| Compound | Space group | System | Functional | DMFT spectral gap in the paramagnetic state [eV] | Mass enhancement m*/m from DFT+DMFT | γ_DMFT per f.u. [mJ/(mol K²)] | Largest persistent on-site moment along one axis in the paramagnetic DMFT solution [μ_B] | Largest DMFT instantaneous local moment m_inst along the spin quantisation axis [μ_B] | experiment |
|---|---|---|---|---|---|---|---|---|---|
| NiSi | Pmmn | double counting: fixed, bands: r2scan, kelvin: 600 | r2SCAN+DMFT at 600 K with a fixed double counting, paramagnetic | 0.0 | 1.11 | 1.2 | 0.00 | 0.94 | NiSi (Pnma): band gap 0 eV (metallic, no gap), Sommerfeld coefficient 1.73 mJ/(mol K²) |